{"compound": "Y5Ca3Se8", "space_group": "#166", "method": "r2SCAN", "daylight through a 10 nm film [%]": 87, "width of hyperbolic range [eV]": 0.00, "mean interband ε2 from 800 to 2500 nm": 8.1}
{"compound": "Al6Ga2Zr", "space_group": "#12", "method": "r2SCAN", "resistivity times mean free path along worst axis [×10⁻¹⁶ Ω m²]": 19.3}
{"compound": "Zn2P2S6", "space_group": "C2/m", "system": "Zn vacancy, in the growth that favours it most", "method": "r2SCAN+rVV10 with HSE06 band edges", "formation energy with Fermi level at valence band top (charge 0) [eV]": 2.11, "formation energy with Fermi level at valence band top (charge -2) [eV]": 2.99}
{"compound": "ZnIr2Mn", "space_group": "#225", "method": "r2SCAN", "nearest neighbours (Ir–Zn) [Å]": 2.60, "nearest neighbours (Mn–Ir) [Å]": 2.60}
{"compound": "spinel Fe2ZnO4", "space_group": "#227", "system": "interchange of one Fe atom and one Zn atom, charge: 0", "method": "r2SCAN+U", "energy to exchange two nearby atoms [eV]": 0.46}
{"compound": "Ta2S", "space_group": "#57", "system": "absolute temperature 300 K", "method": "r2SCAN", "median free path (heat carriers) [nm]": 54, "median speed (heat carriers) [km/s]": 2.1, "median lifetime (heat carriers) [ps]": 27}
{"compound": "ThSrRb2S4", "space_group": "#10", "system": "lanthanum at the strontium position", "method": "r2SCAN+rVV10 with HSE06 band edges", "remark": "further charges may be stable", "emission width at 300 K (hole capture at charge 0) [eV]": 0.35}
{"compound": "Sr2Si", "space_group": "#62", "method": "HSE06+D3", "volume [Å³ per atom]": 31.1, "experiment": "volume = 33.35 Å³/atom (diffraction)"}
{"compound": "a-Hf18.18Si18.18N18.18O45.45 (at.%)", "system": "lanthanum at the hafnium position", "method": "HSE06", "remark": "this method failed its lab check in oxides; a learned potential made the glass", "standard deviation over sites of the transition level above valence band (0/-1) [eV]": 0.21}
{"compound": "Al3In2As4Sb", "space_group": "#8", "method": "MACE-MPA-0 (machine-learned potential)", "elastic Debye temperature [K]": 266.3}
{"compound": "Ta2Ge", "space_group": "#140", "method": "r2SCAN", "interband ε2 (3 eV)": 17, "interband ε2 (5 eV)": 10}
{"compound": "InScSe3", "space_group": "#36", "method": "r2SCAN+SOC", "remark": "The undoped crystal's own electrons and holes change the coefficient by 10 μV/K or more up to 10¹⁹ per cm³ at 900 K, and the second set's often at heavier doping and lower temperature too. Those values hang on the gap, and on giving electrons and holes the same relaxation time. r2SCAN usually makes a gap too narrow. HSE06 gives these bands a gap of 1.29 eV", "undoped Seebeck coefficient with scattering by density of states (600 K) [μV/K]": 62, "undoped Seebeck coefficient with scattering by density of states (900 K) [μV/K]": -70}
{"compound": "hexagonal BN", "system": "Ca_i migration, q = +2", "method": "RPA+ on HSE06's orbitals", "remark": "this method missed its lab check", "migration barrier (within the (0 0 1) plane) [eV]": 0.40}
{"compound": "Pt2NaSe3", "space_group": "#186", "method": "r2SCAN", "largest longitudinal e [C/m²]": 0.04, "largest longitudinal d [pC/N]": 2.5, "largest shear d [pC/N]": 6.8, "size of hydrostatic d [pC/N]": 0.8, "largest longitudinal g [mV m/N]": 19.7, "largest thickness coupling k2 [%]": 0.0}
{"compound": "Ag3Cu4", "space_group": "#139", "method": "r2SCAN", "reflectance (450 nm) [%]": 64, "reflectance (550 nm) [%]": 72, "reflectance (633 nm) [%]": 83, "reflectance (650 nm) [%]": 85}
{"compound": "Bi(0001) on Sr2TiO4(001) (K2NiF4 structure)", "method": "r2SCAN+rVV10", "remark": "this method failed a lab check: a work of adhesion's change between two substrates", "work of separation [J/m²]": 0.36, "work of adhesion (at most twice the metal's surface energy) [J/m²]": 0.36, "contact angle [degrees]": 81}
{"compound": "La-ended La2SiO5(010)/Pd(111) interface", "method": "r2SCAN+rVV10", "remark": "this method failed a lab check: a work of adhesion's change between two substrates", "work of separation [J/m²]": 1.08, "work of adhesion (at most twice the metal's surface energy) [J/m²]": 1.08, "contact angle [degrees]": 115}
{"compound": "cubic La2O3", "system": "nitrogen at the oxygen position", "method": "HSE06", "zero phonon line (electron capture at charge 0) [eV]": 2.73, "relaxation energy (electron capture at charge 0) [eV]": 0.96, "mean phonon energy (electron capture at charge 0) [meV]": 45, "lower bound on the Huang Rhys factor (electron capture at charge 0)": 21.6, "classical barrier to nonradiative capture (electron capture at charge 0) [eV]": 0.82, "emission peak if radiative (electron capture at charge 0) [eV]": 1.77}
{"compound": "Mn2Au(110)/SiS2(010) interface", "method": "r2SCAN+rVV10", "shortest distance across [Å]": 2.42, "interface dipole [eV]": 0.540}
{"compound": "SrGd3Ti4O12", "space_group": "Pm", "system": "double counting: following, bands: r2scan, kelvin: 600, wavelength: 5000", "method": "r2SCAN+DMFT at 600 K with no U on the anions", "paramagnet's gap in DMFT's optics [eV]": 0.0, "reflectance at 5000 nm by DMFT [%]": 82, "absorption coefficient at 5000 nm by DMFT [per μm]": 18.3, "weight of the conductivity under 0.5 eV by DMFT, as a share of the bands' [%]": 58, "solar absorptance of a flat surface by DMFT [%]": 82, "daylight transmittance of a metal's 10 nm film by DMFT [%]": 89}
{"compound": "CrLuO2", "space_group": "#13", "method": "r2SCAN+U", "nearest neighbours (Cr–O) [Å]": 1.97, "nearest neighbours (Lu–O) [Å]": 2.22}
{"compound": "alluaudite-type AgMn3H2As3O12", "method": "r2SCAN+U", "net magnetic moment [μB per atom]": 0.00}
{"compound": "LiO8", "space_group": "#2", "system": "potassium at the lithium position, 1 out of 4", "method": "r2SCAN", "remark": "doubtful: it includes the strain energy of another functional's geometry", "substitution energy [eV]": -0.33}
{"compound": "Hf(10-10)/ML phosphorene junction", "method": "r2SCAN+rVV10", "remark": "the sheet didn't stay whole", "unrelaxed work of separation [J/m²]": 4.86, "spacing [Å]": 1.77, "work function of the contact [eV]": 3.80, "change of vacuum level on adding the sheet [eV]": 1.15}
{"compound": "Pd2ScMg2", "space_group": "#12", "system": "uniaxial strain ∥ [001]: -0.8%", "method": "PET-OMAD-S (machine-learned potential)", "lowest optical phonon at the zone centre (negative if imaginary) [cm⁻¹]": 79.04}
{"compound": "HgCu2GeSe2S2", "space_group": "#5", "method": "r2SCAN+SOC", "remark": "The undoped crystal's own electrons and holes change the coefficient by 10 μV/K or more up to 10¹⁹ per cm³ at 300 K, up to 10²⁰ at 600 K and up to 10²⁰ at 900 K, and the second set's often at heavier doping and lower temperature too. Those values, of which some even have their sign reversed, hang on the gap, and on giving electrons and holes the same relaxation time. r2SCAN usually makes a gap too narrow. HSE06 gives these bands a gap of 0.74 eV", "undoped conductivity over relaxation time (best conducting, 300 K) [×10¹⁸ per Ω m s]": 0.35, "undoped conductivity over relaxation time (best conducting, 600 K) [×10¹⁸ per Ω m s]": 1.4, "undoped conductivity over relaxation time (best conducting, 900 K) [×10¹⁸ per Ω m s]": 2.9, "undoped conductivity over relaxation time (second, 300 K) [×10¹⁸ per Ω m s]": 0.24, "undoped conductivity over relaxation time (second, 600 K) [×10¹⁸ per Ω m s]": 1.1, "undoped conductivity over relaxation time (second, 900 K) [×10¹⁸ per Ω m s]": 2.6}
{"compound": "PtPdMnSc", "space_group": "#216", "method": "r2SCAN", "interband ε2 (3 eV)": 8.0, "interband ε2 (5 eV)": 12}
{"compound": "K2NaCo(CN)6", "space_group": "P21/c", "system": "(010) surface, ending in N over CN and C, from the bulk band edges", "method": "r2SCAN", "surface ionization energy [eV]": 8.28}
{"compound": "Sn3PtCa3Ge2", "space_group": "#189", "method": "r2SCAN", "calculated band gap with spin-orbit coupling [eV]": 0.00}
{"compound": "GaNi10B3", "space_group": "#225", "method": "r2SCAN", "formation energy [eV per atom]": -0.27}
{"compound": "RhCoCs2S4", "space_group": "#70", "method": "r2SCAN+rVV10", "energy above hull [meV/atom]": 95, "cohesive energy [eV/atom]": 3.89, "density [g/cm³]": 4.12}
{"compound": "Ti2Al2PbO8", "space_group": "#147", "method": "r2SCAN", "nearest neighbours (Al–O) [Å]": 1.74, "nearest neighbours (Ti–O) [Å]": 1.75, "nearest neighbours (Pb–O) [Å]": 2.61}